In experiments on Sr2NiMoO6 (I4/m), the ordered moment is 1.92 μB (for Ni, 2 K, neutron powder diffraction).
Q: What does HSE06 give for Sr2NiMoO6 (space group P21/c)?
A: The magnitude of the largest Ni magnetic moment within atomic spheres is 1.72 Bohr magnetons.